formula, space group, experiment, functional, mean linear thermal expansion at 300 K [ppm/K], mean linear thermal expansion from 300 to 1000 K [ppm/K], fully quasi harmonic thermal expansion at 300 K [ppm/K], mean Gruneisen parameter at 300 K, thermal pressure at 300 K [MPa/K], zero point swelling [% of volume]
2H-WSe2, P63/mmc, "WSe2 (hexagonal layered, P63/mmc): linear thermal expansion coefficient = 3.5 10⁻⁶/K (monolayer, film, in the basal plane, 291 to 837 K, 4D-STEM nanobeam electron diffraction)", r²SCAN+rVV10, 7.6, 7.9, 8.0, 0.47, 0.87, 0.26